* PdHf₃ (space group #63): r²SCAN atomic volume 20 Å³/atom
* AlCuIrZr (space group #129): r²SCAN reflectance at 589 nm 45.67 %, index of refraction n for 589 nm light 2.830, extinction coefficient at 589 nm 2.483, index of refraction n for 193 nm light 1.945, extinction coefficient at 193 nm 2.558
* Mg3Ni2Ga (space group Fd-3m): r²SCAN Tc with μ* = 0.10 0.00 K, Tc with μ* = 0.16 0.00 K
* AlNi₂Se₄ (space group #166): r2SCAN+rVV10 mass density 5.47 g/cm^3, cohesive energy per atom 4.04 eV atom⁻¹
* I4₁/amd MoB(001) on a Fm-3m TiC(100) substrate: r2SCAN+rVV10 work of separation (WoS) 4.65 J/m^2, closest atomic contact across the interface 2.10 angstrom, contact potential difference 0.196 eV
* SrMg2Bi2 (space group P-3m1): PBEsol lowest zone-center optical phonon frequency (negative if imaginary) 54.59 1/cm
* YZr2Ga (space group Cmcm), (001) surface, 8.3 Å film: HISS density of states N(E) averaged over approximately E_F ± 0.2 eV 0.650 states/eV per atom
* ZrMnTlF₇ (space group #63): r2SCAN+U atomic volume 15 Å³/atom [experiment: ZrMnTlF7 (P21/m): volume = 15.17 Å³/atom (293 K, diffraction)]
* Mn₂PuGdAs₂O₂ (space group #99): r²SCAN 5d orbital population per Gd atom (occupied states) 1.4, occupied Gd 5d band centre relative to E_F -4.71 eV, 4f orbital population per Gd atom (occupied states) 7.1, occupied Gd 4f band centre relative to E_F -5.14 eV, 6d orbital population per Pu atom (occupied states) 1.5, occupied Pu 6d band centre relative to E_F -4.85 eV
* PaMn₃Na₄Se₈ (space group #166): r²SCAN ΔE_f -1.2 eV atom⁻¹
* CuZr₂ (space group #139), dilute Mn dopant: r²SCAN (remark: it replaces Cu) solution enthalpy at the solid solubility limit 0.68 eV, solute-induced volume change 2.7 Å³ per solute atom, solute magnetic moment 3.5 μB
* interface between W(110) and zinc blende-type BN(110): r2SCAN+rVV10 with HSE06 band edges n-type SBH 3.12 eV
* AgMnO3 (space group Im-3): HSE06 calculated single-spin-channel band gap 1.36 eV
* α-GaAgO₂ (space group #166): r²SCAN atomic volume 12 Å³/atom [experiment: GaAgO2 (Pna21): volume = 13.59 Å³/atom (293 K, diffraction)]
* VMoCr₂N₄ (space group #156), biaxially strained by +0.8% in the (0001) plane: r²SCAN lowest zone-center optical phonon frequency (negative if imaginary) 159.4 1/cm
* SnRhCa₂Ge (space group #12): r²SCAN reflectance at 450 nm 46 %, reflectance at 550 nm 44 %, reflectance at 633 nm 42 %, reflectance at 650 nm 42 %
* HgCdSe₂ (space group #8), biaxially strained by +1.5% in the (001) plane: PBEsol+D3 total energy per atom referenced to zero strain 1.617 meV/atom, mean biaxial stress (tension positive) 0.570 GPa
* rock-salt EuTe (space group Fm-3m): LDA cell length a 6.301 angstrom [experiment: a = 6.57 Å (rock-salt)]
* Tb₂MnO₈P (space group #119): r2SCAN+rVV10 mass density 5.87 g/cm^3, decomposition energy ΔE_d (compound minus competing phases) 45 meV/atom
* YAgTe2 (space group P-421m), (102) surface: r²SCAN E_surf 0.4 J/m^2
* stannite-type SnMgCu₂S₄: HSE06 ΔE_f -0.7 eV atom⁻¹
* AgBSe₂ (space group #2): r2SCAN+rVV10 EFG tensor eigenvalue V_zz for Ag 7.96 ×10²¹ V/m², η_Q(Ag) 0.54, EFG tensor eigenvalue V_zz for B 1.94 ×10²¹ V/m², η_Q(B) 0.30, abs(C_Q) for B 1.91 MHz, highest NQR transition frequency for B 0.968 MHz
* GaO (space group #61): G0W0 from r2SCAN, before the exciton calculated G0W0 band gap without excitonic effects 3.81 eV
* PdRhCo (space group #107): r²SCAN net spin moment 1.2 μB per atom
* Cr₅ZnS₆(10-10) (space group #162): r²SCAN WF 4.6 eV
* chalcopyrite CuBSe₂, Al replacing Cu, 1/10 substitution: r²SCAN calculated max. energy gap near E_F 1.103 eV, calculated E_LUMO − E_HOMO 0.000 eV
* Pr2Ta2O7Cl2 (space group C2/m): r²SCAN EFG tensor eigenvalue V_zz for Ta 16.5 ×10²¹ V/m², η_Q(Ta) 0.23, abs(C_Q) for Ta 1264 MHz, highest NQR transition frequency for Ta 269 MHz, EFG tensor eigenvalue V_zz for Cl 3.31 ×10²¹ V/m², η_Q(Cl) 0.77
* RuMg₂LiH₇ (space group #194), Zn replacing Li, chemical potential limit: equilibrium with host decomposition phases: r2SCAN with HSE06 band edges defect formation energy E^f for a mid-gap Fermi level 0.60 eV
* KSeO₂F (space group #11): r²SCAN elastic constant C44 7.6 GPa, elastic constant C55 7.9 GPa, elastic constant C66 15.2 GPa, elastic constant C15 -1.2 GPa, elastic constant C25 -1.9 GPa, elastic constant C35 -3.3 GPa
* SnMg₂SiN₄ (space group #82), biaxially strained by -1.5% in the (001) plane: PBEsol static dielectric constant κ 9
* WZnCa₂O₆ (space group #12): r²SCAN frequency of the most intense IR-active phonon 324 1/cm, band strength A of the most intense IR absorption 1401 km/mol, summed IR intensity ΣI_IR 10747 km/mol, ω_LO,max 777 1/cm
* Bi₂YbO₄Cl (space group #123), T = 600 K: r²SCAN lattice thermal conductivity (k_L) 3.5 W m⁻¹ K⁻¹, isotope-pure lattice thermal conductivity (LTC) 3.5 W m⁻¹ K⁻¹, lattice contribution to the thermal conductivity with 100 nm grains 3.0 W m⁻¹ K⁻¹, lattice thermal diffusivity (D_lat) 1.4 mm²/s, volumetric heat capacity at constant volume 2.41 MJ/(m³ K), heat-capacity-weighted anharmonic phonon linewidth as a percentage of frequency 5.9